First-principles data

| formula | symmetry | system | method | remark | result | measured |
|---|---|---|---|---|---|---|
| Hf2FePtSb2 (hafnium iron platinum antimonide) | #122 | - | r²SCAN | - | nearest neighbours (Fe–Sb) 2.61 Å; nearest neighbours (Hf–Fe) 2.65 Å; nearest neighbours (Hf–Pt) 2.72 Å | - |
| Rb7EuFe6O2(PO4)8 | #2 | 151Eu Mössbauer parameters | r²SCAN | - | isomer shift against EuF3 (Eu) 1.1 mm/s | - |
| tetragonal Mn3Ga | - | - | AM05 | not the ground state | net moment 1.18 μB per atom | saturation moment per atom 0.1 μB (D0_22) |
| CoPd3Te8 | C2/m | - | r²SCAN+rVV10 | - | unscreened plasma energy of free electrons 3.71 eV; least unscreened plasma energy over polarisations 3.09 eV; lowest plasmon 18.11 eV; plasmonic quality −ε1/ε2 at 633 nm 0.55; sunlight absorbed by an opaque piece 32 %; daylight through a 10 nm film 21 % | - |
| α-SnSe | Pnma | - | r²SCAN+rVV10 | - | volume 27.2 Å³ per atom | SnSe (Fm-3m): volume 27.27 Å³/atom (diffraction) |
| La-Rh-Bi compound La2Rh2Bi | #127 | - | r²SCAN | - | states at Fermi level with spin-orbit coupling 0.53 per eV per atom | - |
| Fe-Pt compound FePt4 | #87 | (121) face, outermost layer FePt4, subsurface FePt4 | r²SCAN | - | moment within spheres of topmost atoms (Pt) 0.32 μB; moment within spheres of topmost atoms (Fe) 3.56 μB | - |
| Ca2Mn2O2SeS | #8 | temp. 300 K | r²SCAN | - | median free path (heat carriers) 31 nm; median speed (heat carriers) 2.5 km/s; median lifetime (heat carriers) 11 ps | - |
| InV(PO4)2 | C2/m | - | r²SCAN+U | - | quadrupole coupling size (V) 10.4 MHz; highest NQR line (V) 2.20 MHz; field gradient Vzz (P) -1.39 ×10²¹ V/m²; field gradient's asymmetry (P) 0.64 | - |
| ordered SnSe1.5S0.5 | #6 | temp. 600 K | r²SCAN+rVV10 | - | lattice thermal conductivity within one 100 nm grain (a) 0.41 W/(m K); lattice thermal conductivity within one 100 nm grain (b) 3.5 W/(m K); lattice thermal conductivity within one 100 nm grain (c) 3.3 W/(m K) | - |
| La-Zr-Cu compound LaZrCu | #63 | - | r²SCAN | - | plasma frequency 3.21 eV; rms Fermi velocity 3.33 ×10⁵ m/s; resistivity times mean free path 17.1 ×10⁻¹⁶ Ω m²; lowest plasma frequency 2.00 eV; highest plasma frequency 3.98 eV; resistivity times mean free path along best axis 11.9 ×10⁻¹⁶ Ω m² | - |
| RbP | Pnma | - | r²SCAN+rVV10 | - | interband ε2 (0.5 eV) 7.3; interband ε2 (0.75 eV) 1.8; interband ε2 (1 eV) 0.37; interband ε2 (1.25 eV) 0.21; interband ε2 (1.5 eV) 0.15; interband ε2 (2 eV) 1.5 | - |
| HfMo3 | Immm | - | r²SCAN | - | elastic constant (C44) 112 GPa; elastic constant (C55) 68.5 GPa; elastic constant (C66) 67.2 GPa | - |
| Zr2N2Po(0001) | #194 | - | the study of adsorption in HSE06+D4 (starting from r²SCAN's structures) | - | adsorption energy of H by HSE06+D4 -0.64 eV | - |
| Cu2Ga2Te3Se | C2 | - | HSE06 | - | calculated least direct gap 1.32 eV; calculated band gap with spin-orbit coupling 1.13 eV | - |
| ZrTiAs (zirconium titanium arsenide) | #139 | - | r²SCAN | - | resistivity at 300 K (a) 15 μΩ cm; resistivity at 300 K (c) 59 μΩ cm | - |
| SrBa2As2 (strontium barium arsenide) | #164 | - | HSE06 | - | calculated smallest direct gap 1.203 eV | - |
| FeSi2 (iron disilicide) | #225 | +1% biaxial strain in (111), no Poisson relaxation | r²SCAN+rVV10 | - | density of states within about 0.2 eV of the Fermi level 0.857 states/eV per atom; mean Fermi velocity 4.188 10⁵ m/s; energy relative to the unstrained cell 3.177 meV/atom; mean in-plane stress, positive in tension 4.041 GPa | - |
| Eu (europium) | #229 | - | vdW-DF-cx | in its own antiferromagnetic order | net moment 0.00 μB per atom | - |
| LaY3O6 (lanthanum yttrium oxide) | #206 | conduction-band electrons | r²SCAN + spin-orbit coupling | - | Seebeck coefficient at 300 K (doping 1e+18 per cm³) -425 μV/K; Seebeck coefficient at 300 K (doping 1e+19 per cm³) -236 μV/K; Seebeck coefficient at 300 K (doping 1e+20 per cm³) -109 μV/K; Seebeck coefficient at 300 K (doping 1e+21 per cm³) -57 μV/K | - |
| HgIn4P4S | #160 | temp. 300 K | r²SCAN+rVV10 | - | lattice thermal conductivity 4.7 W/(m K); isotopically pure lattice thermal conductivity 4.7 W/(m K); lattice thermal conductivity in 100 nm grains 3.5 W/(m K); lattice thermal diffusivity 3.2 mm²/s; isochoric heat capacity 1.48 MJ/(m³ K); heat capacity weighted anharmonic linewidth percent of frequency 1.8 | - |
| YbBi2O4Br | #123 | temp. 600 K | r²SCAN | - | median free path (heat carriers) 13 nm; median speed (heat carriers) 2.1 km/s; median lifetime (heat carriers) 6.4 ps | - |
| Cu2In2SeS3 | C2 | In vacancy | r²SCAN with HSE06 band edges | further charges may be stable | transition level above valence band (0/-1) 0.23 eV; transition level below conduction band (0/-1) 0.86 eV; transition level above valence band (-1/-3) 0.80 eV; transition level below conduction band (-1/-3) 0.29 eV | - |
| Sr3YFeN4 (strontium yttrium iron nitride) | #188 | - | r²SCAN | - | volume 22.3 Å³ per atom | - |
| Sc2VCo3 | R-3m | - | r²SCAN | - | volume 13.7 Å³ per atom | - |
| amorphous As18Sb15Ge11Se56 | - | - | r²SCAN with HSE06's shift | a learned potential made the glass; this method failed a lab check: Tauc gap, between like materials | calculated Tauc gap 1.508 eV | - |
| Hf2Mo3Si | P63/mmc | - | r²SCAN | - | mean interband ε2 from 800 to 2500 nm 46 | - |
| MnAs2O6(0001) | #162 | - | r²SCAN+U | - | surface energy 0.96 J/m² | - |
| Ti-Pd-Al compound TiPdAl | #194 | (0001) in-plane biaxial strain of +2% | HSE06 | - | density of states within about 0.2 eV of the Fermi level 0.429 states/eV per atom | - |
| ErWC2 (erbium tungsten carbide) | #62 | - | r²SCAN + spin-orbit coupling | The undoped crystal's own electrons and holes change the coefficient by 10 μV/K or more up to 10²¹ per cm³ at 300 K, up to 10²¹ at 600 K and up to 10²¹ at 900 K, and the second set's often at heavier doping and lower temperature too. Those values, of which some even have their sign reversed, hang on the overlap, and on giving electrons and holes the same relaxation time. r2SCAN can close a real gap | undoped conductivity over relaxation time (a, 300 K) 120 ×10¹⁸ per Ω m s; undoped conductivity over relaxation time (a, 600 K) 110 ×10¹⁸ per Ω m s; undoped conductivity over relaxation time (a, 900 K) 110 ×10¹⁸ per Ω m s; undoped conductivity over relaxation time (b, 300 K) 290 ×10¹⁸ per Ω m s; undoped conductivity over relaxation time (b, 600 K) 290 ×10¹⁸ per Ω m s; undoped conductivity over relaxation time (b, 900 K) 290 ×10¹⁸ per Ω m s | - |
| Hf2FePdCu2Al2 | #115 | - | r²SCAN | - | quadrupole coupling size (Al) 1.50 MHz; highest NQR line (Al) 0.428 MHz | - |
| ZnScMo3O8 | Cc | - | r²SCAN+U | - | net moment 0.00 μB per atom | - |